{"formula": "LiCu₉Zn₇Al₂", "sg": "R3m, No. 160", "xc": "DFT (PBEsol)", "cell volume per atom [Å^3/atom]": 12}
{"formula": "UO₂", "sg": "Cmce, No. 64", "xc": "HSE06 hybrid DFT", "cell volume per atom [Å^3/atom]": 14, "observed": "UO2 (Fm-3m): volume 13.63 Å³/atom (diffraction)"}
{"formula": "Ir₃Pt", "sg": "P6̄m2, No. 187", "xc": "r2SCAN meta-GGA", "cell volume per atom [Å^3/atom]": 15}
{"formula": "zinc-blende Sn₀.₅Ge₀.₅", "case": "-1.6% isotropic strain within the (001) plane", "xc": "r2SCAN meta-GGA", "cell volume per atom [Å^3/atom]": 28}
{"formula": "delta′-LiAl3", "sg": "Pm-3m", "xc": "PW91", "cell volume per atom [Å^3/atom]": 16}
{"formula": "NaTlO₂", "sg": "R3̄m, No. 166", "xc": "DFT-LDA", "cell volume per atom [Å^3/atom]": 13}
{"formula": "α-quartz SiO2", "sg": "P3121", "case": "+2.4% uniaxial strain along [0001]", "xc": "DFT (PBEsol)", "cell volume per atom [Å^3/atom]": 13, "observed": "unstrained SiO2 (P3221): volume 12.55 Å³/atom (diffraction)"}
{"formula": "ordered HfTa₀.₅Nb₀.₅C₂", "sg": "P4/mmm, No. 123", "xc": "MACE-MPA-0 (machine-learned potential)", "cell volume per atom [Å^3/atom]": 12}